- Pd₂RuTi₃ (space group P4/mmm): r²SCAN mean-field transition temperature TMF 277 K, total magnon bandwidth W_mag 376 meV
- YAuSi2 (space group P21/m): r²SCAN mean imaginary part of the interband dielectric function from 800 to 2500 nm 40
- TiGeO₄ (space group I4̄m2): MACE-MPA-0 (machine-learned potential) V/N 11.4 Å³/atom
- V₃CrMg₂O₈ (space group R3̄): r²SCAN+U electric field gradient Vzz at Mg 0.29 ×10²¹ V/m², Mg-site field-gradient asymmetry parameter 0.00, modulus of the magnesium nuclear quadrupole coupling e²Qq/h 1.39 MHz, highest pure quadrupole resonance frequency of magnesium 0.418 MHz, electric field gradient Vzz at Cr -0.12 ×10²¹ V/m², Cr-site field-gradient asymmetry parameter 0.00
- sphalerite zinc monoselenide: r²SCAN V/N 22.7 Å³/atom; vs experiment: volume 22.55 Å³/atom (diffraction)
- Sc2WO6 (space group P42/mnm), electrons: HSE06 with spin–orbit coupling thermopower S with 1e+18 carriers/cm³ at 900 K -762 μV K⁻¹, thermopower S with 1e+19 carriers/cm³ at 900 K -564 μV K⁻¹, thermopower S with 1e+20 carriers/cm³ at 900 K -366 μV K⁻¹, thermopower S with 1e+21 carriers/cm³ at 900 K -171 μV K⁻¹
- Au₆La₅Sr (space group Cmmm): r²SCAN avg. Bader vol. (Sr) 19.2 Å^3, avg. Bader vol. (La) 22.8 Å^3, avg. Bader vol. (Au) 31.7 Å^3
- NbIn₃O₇ (space group C222₁): PBEsol V/N 12.5 Å³/atom
- WCr (space group Imma): r²SCAN electric field gradient Vzz at W 6.31 ×10²¹ V/m², W-site field-gradient asymmetry parameter 0.02, electric field gradient Vzz at Cr -1.29 ×10²¹ V/m², Cr-site field-gradient asymmetry parameter 0.06, modulus of the chromium nuclear quadrupole coupling e²Qq/h 4.68 MHz, highest pure quadrupole resonance frequency of chromium 2.34 MHz
- TaB (tantalum monoboride) (space group Cmcm), B and Ta on each other's sites, charge: 0: r²SCAN (remark: ends as another defect, in which an exchanged atom lies far from the site that it was given) swap energy ΔE_swap for two nearby atoms 10.56 eV
- AlCoCuO₄ (space group P4₁22): r²SCAN+U one-dimensional rms displacement of Cu atoms at 298 K 0.057 Å, one-dimensional rms displacement of Co atoms at 298 K 0.065 Å, one-dimensional rms displacement of Al atoms at 298 K 0.060 Å, one-dimensional rms displacement of O atoms at 298 K 0.066 Å
- PtPd₈Sr₃ (space group R3̄m): r²SCAN unscreened intraband plasma energy 2.76 eV, lowest unscreened intraband plasma energy over electric-field directions 2.08 eV, lowest plasmon energy 8.78 eV, plasmonic quality factor −ε1/ε2 at 633 nm 0.25, solar absorptivity of the opaque material 41 %, VLT (10 nm film) 27 %
- D011 nickel trialuminide: r²SCAN elastic tensor component C44 88.4 GPa, elastic tensor component C55 78.7 GPa, elastic tensor component C66 66.7 GPa
- SnBi₄Te₇ (space group P3̄m1): r²SCAN+rVV10 distance to the convex hull 1 meV atom⁻¹, atomization energy per atom 2.87 eV atom⁻¹, mass per unit volume 7.42 g/cm³, formation energy with SOC -0.207 eV atom⁻¹; vs experiment: formation enthalpy -255.8 kJ/mol (298 K, EMF)
- Fe₂Sr₃O₅Br₂ (space group I4/mmm): r²SCAN+U+rVV10 rms displacement of Br along c at 298 K 0.110 Å, r.m.s. amplitude of thermal vibration of Br transverse to the c-axis at T = 298 K 0.096 Å
- In7AlP8 (space group F-43m): r²SCAN and r²SCAN+rVV10 highest polar LO phonon frequency 398 cm-1